DFT results

Compound, Symmetry, System, experimental value, Method, Remark, Average volume per atom [Å³ per atom]
NaCl-type strontium oxide, -, -3% biaxial strain in the (001) plane, unstrained SrO (Fm-3m): volume 14.99 Å³/atom (diffraction), DFT-PBEsol, -, 16.1
Ac2Th2O6Te, Cmcm, -, -, DFT-r2SCAN, -, 19.3
RbO3Cl, R3m, -, volume 17.51 Å³/atom (diffraction), MACE-MPA-0 (machine-learned potential), doubtful: it relaxed to a cell whose proportions differ from the given one's by over 8%, 19.9
LiGaH4, Cmcm, -, -, DFT-PBEsol, -, 10.6
RbSn4P3O12, F-43c, -, -, MACE-MPA-0 (machine-learned potential), -, 19.3
hollandite titanium dioxide, -, -, "TiO2 (P42/mnm): volume 10.39 Å³/atom (300 K, diffraction)", DFT-r2SCAN, -, 12.8
LaCBr, C2/m, -, -, r2SCAN+rVV10, -, 25.2
BeI2 (beryllium iodide), I-42d, no spin, BeI2 (Ibam): volume 34.29 Å³/atom (diffraction), r2SCAN+rVV10, -, 32.0
Ti3Mo3Al2, R32, -, -, DFT-r2SCAN, -, 15.7
VP2O7, P2_1, -, volume 12.38 Å³/atom (diffraction), r2SCAN+U, -, 12.6
Sr2AsF, P3m1, -, -, DFT-r2SCAN, -, 29.8
YNiC2, Amm2, -, -, r2SCAN+rVV10, -, 12.0
NaMgCl3, R-3, -, -, DFT-PBEsol, -, 22.6
TiMnP, P-62m, -, -, DFT-PBE, -, 12.6
LiCuFe2S4, Fmm2, -, -, DFT-r2SCAN, -, 20.1
TiRuRhAl, P4mm, -, -, PET-OMat-S (machine-learned potential), -, 14.2
AgHgSI, Pna2_1, -, AgHgSI (Pmma): volume 29.06 Å³/atom (diffraction), r2SCAN+rVV10, -, 29.0
Ho4MgS7, Cm, -, -, DFT-HSE06, -, 21.6
Lu2NbO5(OH), P2, no spin, -, DFT-r2SCAN, -, 11.2
Ca2RhH7, Cmmm, -, -, DFT-r2SCAN, -, 11.2
C15 ScAl2, Fd-3m, -, -, DFT (LDA), -, 17.2
TaWCu2, Fm-3m, -, -, PET-MAD-S 1.6 (machine-learned potential), -, 14.1
anti-CdI2-type silver subfluoride, -, -, volume 14.56 Å³/atom (diffraction), DFT-PBEsol, -, 14.4
Cs4CdP2, R-3m, -, -, r2SCAN+rVV10, -, 44.2